- RbH (Fm-3m, 8 atoms per cell, powder, 300 K): unit cell volume (experimental) 221.4 Å³
- DySi2Au2 (I4/mmm, Z = 2, diffraction): unit cell volume (experimental) 180.6 Å³